Values from experiment

When La(NiP)2 (I4/mmm, 10 atoms per cell, room-temperature powder XRD) is measured, the unit cell volume is 155.5 Å³, or 15.55 Å³ per atom. Researchers measured CsNaSi2O5 (Pna21, 72 atoms per cell, diffraction) and found that its unit cell volume is 1116 Å³, or 15.50 Å³ per atom. When CdHo2S4 (spinel, Fd-3m, Z = 8, spinel form obtained at 700 C, electron microscopy) is measured, the unit cell volume is 1394 Å³, or 24.89 Å³ per atom. Researchers measured Mn2CoSb (F-43m, 16 atoms per cell, polycrystal, powder XRD) and found that its unit cell volume is 205.8 Å³, or 12.86 Å³ per atom. Researchers measured (NH4)2NaFeF6 (Fm-3m, 72 atoms per cell, X-ray diffraction) and found that its unit cell volume is 610.4 Å³, or 8.48 Å³ per atom. When V6PbO11 (P63/mmc, Z = 2, diffraction) is measured, the unit cell volume is 383.9 Å³, or 10.66 Å³ per atom. When La2SO2 (P-3m1, Z = 1, diffraction) is measured, the unit cell volume is 98.52 Å³, or 19.70 Å³ per atom. When H4PbC3BrN3O3 (Pna21, 60 atoms per cell, 298 K, diffraction) is measured, the unit cell volume is 765.8 Å³, or 12.76 Å³ per atom. Researchers measured Zn2SiO4 (willemite, R-3, hexagonal axes, Z = 18) and found that its unit cell volume is 1565 Å³, or 12.42 Å³ per atom. When ZrCl (R-3m, hexagonal axes, 12 atoms per cell, Guinier X-ray powder diffraction) is measured, the unit cell volume is 270.6 Å³, or 22.55 Å³ per atom. Researchers measured VC (B1, Fm-3m, Z = 4) and found that its unit cell volume is 72.25 Å³, or 9.03 Å³ per atom. Researchers measured Na2PtO3 (Fddd, 96 atoms per cell, diffraction) and found that its unit cell volume is 1072 Å³, or 11.17 Å³ per atom. When Ag2Te (cubic high-temperature, Fm-3m, 12 atoms per cell) is measured, the unit cell volume is 283.6 Å³, or 23.63 Å³ per atom. When H3C3BrO2 (Cmc21, Z = 4, 291 K, diffraction) is measured, the unit cell volume is 453.6 Å³, or 12.60 Å³ per atom. When Cr2O3 (R-3c, hexagonal axes, Z = 6) is measured, the unit cell volume is 289.4 Å³, or 9.65 Å³ per atom. When MoPt (Pmma, 4 atoms per cell) is measured, the unit cell volume is 60.01 Å³, or 15.00 Å³ per atom. Researchers measured CeIn3 (Pm-3m, 4 atoms per cell, single crystal, powder X-ray diffraction) and found that its unit cell volume is 103.2 Å³, or 25.79 Å³ per atom. When Li2CaGeO4 (I-42m, Z = 2, diffraction) is measured, the unit cell volume is 174.3 Å³, or 10.89 Å³ per atom. When ScH2 (cubic, Fm-3m, 12 atoms per cell) is measured, the unit cell volume is 109.6 Å³, or 9.13 Å³ per atom. Researchers measured EuC2N2O2 (R3c, hexagonal axes, 126 atoms per cell, 293 K, diffraction) and found that its unit cell volume is 1530 Å³, or 12.14 Å³ per atom. When CrFeP (Pnma, 12 atoms per cell, diffraction) is measured, the unit cell volume is 138.6 Å³, or 11.55 Å³ per atom. When BaGd2ZnO5 (orthorhombic green phase (BaY2CuO5 type), Pnma, 36 atoms per cell, (Pbnm setting, x-ray powder Rietveld refinement) is measured, the unit cell volume is 516.3 Å³, or 14.34 Å³ per atom. Researchers measured Ba3Nb2ZnO9 (P-3m1, Z = 1, powder X-ray diffraction) and found that its unit cell volume is 206 Å³, or 13.74 Å³ per atom. Researchers measured Cu (Fm-3m, 4 atoms per cell, diffraction) and found that its unit cell volume is 47.22 Å³, or 11.81 Å³ per atom.